r2SCAN+rVV10 gives monoclinic Cs2 Po4 Pt3 [C2/m] a ρ of 8.99 g/cm3, an E_hull (compound itself excluded from the hull) of 28 meV/atom and an E_coh of 3.82 eV per atom. PBEsol predicts that trigonal Ba1 Mg2 Sb2 [P-3m1] has a ρ of 4.507 g/cm3, an average nearest-neighbor distance of 3.008 Å, a lattice parameter along the a axis of 4.762 Å, a c-axis length of 8.058 Å and an average of the 4 shortest interatomic distances from the Sb site of 2.893 Å. As measured, it has a density of 4.47 g/cm³ (Al2CaSi2 type, X-ray density) and a = 4.77, c = 8.1 Å (diffraction). PBE predicts that monoclinic Al1 Ga2 O12 Tl3 Zn3 [Cm] has a ρ of 7.345 g/cm3, an average nearest-neighbor distance of 1.998 Å, a lattice parameter along the a axis of 5.900 Å, a lattice parameter b of 10.22 Å, a c-axis length of 8.974 Å and a lattice angle β of the conventional cell of 102.7 deg. r2SCAN+rVV10 predicts that tetragonal Ag2 La1 Te4 Tl1 [P4mm] (non-spin-polarized) has a ρ of 7.69 g/cm3, an E_coh of 3.54 eV per atom and an electronic DOS g(E_F) of 0.121 per eV per atom.